Calculated properties

Crystal & Symmetry & System & Theory & Remark & Result & expt. \\
\hline
NiNb₃S₆ & P6₃22 & (10-10) surface, terminated by half a plane of Nb₂S₄, with NiNb₂S₄ beneath & r2SCAN meta-GGA & - & on-site magnetic moment μ of the outermost Ni atoms 0.79 μ_B & - \\
barium tetragermanate-type BaSi₄O₉ & P321 & - & r2SCAN meta-GGA & - & formation energy relative to the convex hull 30 meV/atom; atomization energy per atom 6.39 eV/atom; crystal density 3.98 g/cc & - \\
orthorhombic GdScO₃ & - & -3% uniaxial strain parallel to [001] & rigid-ion Morse (force field) & - & lowest optical-branch frequency at the BZ center (negative for an imaginary mode) 70.61 1/cm & - \\
LaMgCuP₂ & P3m1 & holes & r2SCAN + spin-orbit coupling & The undoped crystal's own electrons and holes change the coefficient by 10 μV/K or more up to 10¹⁸ per cm³ at 600 K and up to 10¹⁹ at 900 K, and the second set's often at heavier doping and lower temperature too. Those values hang on the gap, and on giving electrons and holes the same relaxation time. r2SCAN usually makes a gap too narrow. HSE06 gives these bands a gap of 1.03 eV & Seebeck coefficient (1e+18 cm⁻³ doping, 300 K) 494 μV K⁻¹; Seebeck coefficient (1e+19 cm⁻³ doping, 300 K) 299 μV K⁻¹; Seebeck coefficient (1e+20 cm⁻³ doping, 300 K) 126 μV K⁻¹; Seebeck coefficient (1e+21 cm⁻³ doping, 300 K) 45 μV K⁻¹ & - \\
WMnFeAl & F-43m & biaxially strained by -1% in the (001) plane & BEEF-vdW & - & density of states within about 0.2 eV of the Fermi energy 0.217 states/eV per atom; Fermi velocity averaged over the Fermi surface 2.133 10⁵ m/s; strain energy per atom 3.872 meV/atom; mean in-plane normal stress in the tension-positive convention -4.824 GPa & - \\
Gd2SnH2 & I4/mmm & - & r2SCAN meta-GGA & - & 5d-projected local density of states at the Fermi level per eV per gadolinium atom 0.12; 4f-projected local density of states at the Fermi level per eV per gadolinium atom 0.017; 5s-projected local density of states at the Fermi level per eV per tin atom 0.012; 5p-projected local density of states at the Fermi level per eV per tin atom 0.11; 1s-projected local density of states at the Fermi level per eV per hydrogen atom 0.003 & - \\
Ga2Te3 & Cc & Cr on Ga's site & r2SCAN+rVV10, against HSE06's band edges & - & EA − EV 0.42 eV; deepest defect transition level, from the nearer of the VBM and CBM 0.42 eV; defect emission peak energy 0.77 eV; classical capture barrier 0.92 eV & - \\
AlB2-type ZrB₂ & - & biaxially strained by -1% in the (10-10) plane & DFT-LDA & - & volume per atom 9.7 A^3/atom & unstrained ZrB2 (P6/mmm): volume 10.18 Å³/atom (diffraction) \\
MnO(SeO4) & C2/c & at 600 K & r2SCAN+U & - & force from third-order IFCs as % of that from second-order IFCs at classical thermal displacements 22; percentage contribution of four-phonon processes to the scattering of heat-carrying phonons 17; percent of lattice heat conduction due to interband phonon tunneling 13 & - \\
HfTi3As4 & P3m1 & - & r2SCAN meta-GGA & - & 5d-projected local density of states at the Fermi level per eV per hafnium atom 0.46; 3d-projected local density of states at the Fermi level per eV per titanium atom 0.90; 4s-projected local density of states at the Fermi level per eV per arsenic atom 0.003; 4p-projected local density of states at the Fermi level per eV per arsenic atom 0.038 & - \\
K₂PbPuSe₄ & P2/m & - & r2SCAN+rVV10 & - & Vzz(Pb) 2.25 ×10²¹ V/m²; asymmetry parameter of the electric field gradient at Pb 0.30 & - \\
Lu₂CN₂O₂ & P6₃/mmc & - & HLE16 & - & calculated minimum vertical band gap 5.807 eV & - \\